Computed values

Calculations on CaMg8Hg3Zn4S16 in I-4m2 with r²SCANh yield a cell volume per atom of 23 A^3/atom.
With GGA-PBEsol, we obtain for Cd4Se3Te in Cm a cell volume per atom of 30 A^3/atom.
In experiments on Ba4B11O20F (Cmc21), the volume is 12.04 Å³/atom (296 K, diffraction). Calculations on Ba4B11O20F in Cmc2_1 with BEEF-vdW yield a cell volume per atom of 13 A^3/atom.
With SCAN, we obtain for In4PTe3 in Pm-3m a cell volume per atom of 28 A^3/atom.
With HSE06 hybrid DFT, we obtain for MgYScAl in F-43m a cell volume per atom of 23 A^3/atom.
Calculations on La2Cu2P3 in C2/m with r2SCAN meta-GGA yield a cell volume per atom of 20 A^3/atom.
Calculations on La6BiAs2Se3 in C2/m with r²SCAN+rVV10 yield a cell volume per atom of 30 A^3/atom.
With r2SCAN meta-GGA, we obtain for Mg4As3 in I-43d a cell volume per atom of 19 A^3/atom.
With PET-OMat-S (machine-learned potential), we obtain for Nb4WSi3 in I4/mcm a cell volume per atom of 16 A^3/atom.
Calculations on RbBePuSe3 in P21/m with r²SCAN+rVV10 yield a cell volume per atom of 29 A^3/atom.
Calculations on WAu in Pm-3m with r2SCAN meta-GGA yield a cell volume per atom of 17 A^3/atom.
In experiments on C8H30N4O12P4 (P-1), the volume is 7.98 Å³/atom (298 K, diffraction). With r²SCAN+rVV10, we obtain for C8H30N4O12P4 in P-1 a cell volume per atom of 8 A^3/atom.